Calculated properties

Within DFT (r2SCAN), trigonal Mg₂BeCd₃Te₆ (space group P3m1, No. 156) ((0001) plane strained biaxially by -1.5%) is found to have a volume of 32.1 Å³/atom.

Within r²SCANh, orthorhombic Ba₃ZnO₄ (space group Pnma, No. 62) is found to have a volume of 17.7 Å³/atom.

trigonal Hf₃O (space group P-31c, No. 163) was studied in SevenNet-l3i5 (machine-learned potential), where its volume equals 17.3 Å³/atom.

Within HSE06+D3(BJ), monoclinic C₅H₆O₂ (space group P2₁/c, No. 14) (at 3 gigapascals) is found to have a volume of 7.5 Å³/atom. In the lab, C5H6O2 (P21/c) at ambient pressure shows a volume of 9.14 Å³/atom (163 K, diffraction).

tetragonal Y₄Rh₂Pd (space group I-42d, No. 122) was studied in DFT (r2SCAN), where its volume equals 23.0 Å³/atom.

rhombohedral LaLiSTe (space group R-3m, No. 166) ((10-10) plane strained biaxially by +1.5%) was studied in DFT (r2SCAN), where its volume equals 28.4 Å³/atom.

Within DFT (r2SCAN), monoclinic NaSb(SO₄)₂ (space group C2/m, No. 12) is found to have a volume of 13.9 Å³/atom.

Within hybrid DFT (HSE06), rhombohedral MnPd₃ (space group R-3m, No. 166) is found to have a volume of 15.1 Å³/atom. When MnPd3 (I4/mmm) is measured, the volume is 14.83 Å³/atom (diffraction).